Simulation summary

According to r²SCAN, rhombohedral Pt$_{2}$Te$_{3}$ in R-3 has an atomic volume of 25.1 A^3/atom. In experiments on Pt2Te3 (R-3m), the volume is 23.54 Å³/atom (diffraction).
At the r²SCAN level, X2-erbium monosilicate in C2/c shows an effective mass of holes in the c direction of 1.4 m_0 and a hole effective mass along the b axis of 18 m_0.
According to r²SCAN, SrMg9Zn3 in C2/m has an elastic modulus c$_{44}$ of 39.8 GPa, an elastic modulus c$_{55}$ of 21.8 GPa, an elastic modulus c$_{66}$ of 26.9 GPa, an elastic modulus c$_{15}$ of 0.5 GPa, an elastic modulus c$_{25}$ of -6.1 GPa and an elastic modulus c$_{35}$ of 2.7 GPa.
At the r2SCAN+D4 level, cubic SrSiO$_{3}$ (strontium metasilicate) in Pm-3m (remark: without LO-TO splitting) shows a highest phonon wavenumber at q = 0 (without LO–TO splitting) of 642 cm⁻¹.
According to r2SCAN+rVV10, monoclinic GaBN$_{2}$ in C2/m (at the lattice parameters of AlBN$_{2}$) has an avg. NN distance r$_{NN}$ of 1.527 angstrom and a ⟨d⟩ from the Ga site to its 3 NNs of 1.786 angstrom.
At the r2SCAN shifted to the HSE06 gap level, orthorhombic LiTmSiO$_{4}$ in Pnma (remark: 4f levels left out) shows a photon energy at which the direct absorption coefficient reaches 1 μm⁻¹ of 7.24 eV, a computed absorption onset relative to the band gap of 0.56 eV, a photon energy at which the direct absorption coefficient reaches 10 μm⁻¹ of 8.04 eV, a direct absorption coefficient at 589 nm of 0.00 per μm and a limiting efficiency of a 0.5-micrometre-thick solar cell based on the direct absorption spectrum of 0.0 %.
At the r2SCAN with HSE06 band edges level, the O vacancy ($\mathrm{V_{O}}$) in rhombohedral ordered Hg$_{0.5}$Cd$_{0.5}$O in R-3m (assuming phase equilibrium with the bulk decomposition products) (remark: further charges may be stable) shows a defect formation energy ΔH$_{D}$,q (q = 0, E$_{F}$ = E$_{V}$) of 0.69 eV.
According to r²SCAN, orthorhombic Na$_{15}$SnGe$_{8}$P in Cmcm has a hull distance of 0.0 meV/atom, a crystal binding energy relative to isolated atoms of 2.41 eV per atom, a density of 2.87 g/cm^3 and a heat of formation with spin-orbit effects included of -0.261 eV per atom.
At the PET-OMat-S (machine-learned potential) level, Sr3FeCu2O6 in C2/m shows a lowest optical phonon frequency at Γ (imaginary shown as negative) of 123.6 cm⁻¹.
According to r2SCAN+rVV10, Na3RuCl7 in No. 8 has an electron density-of-states effective mass of 4.9 m_0, a N$_{C}$ (300 K) of 2.7e+20 per cm³, an energy difference from the first conduction band to the next with the same spin of 0.06 eV, a hole effective mass m$_{p}$* of 5.8 m_0, a density of states effective mass of holes of 4.8 m_0 and a 300 K effective density of valence-band states N$_{V}$ of 2.6e+20 per cm³.
According to r²SCAN, a dilute Bi impurity in 211 MAX phase chromium aluminum carbide (remark: it replaces Al) has a ΔH$_{soln}$ (at solute saturation) of 1.93 eV and a volume change of 9.4 Å³ per solute atom.
According to r²SCAN, hexagonal La$_{3}$Pt$_{2}$ZnIn$_{3}$ in P-62m has an absorption cross section per particle volume (C$_{abs}$/V) for a small sphere immersed in water, 400 to 700 nm of 17 μm²/μm³ and an absorption cross section per particle volume (C$_{abs}$/V) for a small sphere immersed in water, 700 to 1350 nm of 4.1 μm²/μm³.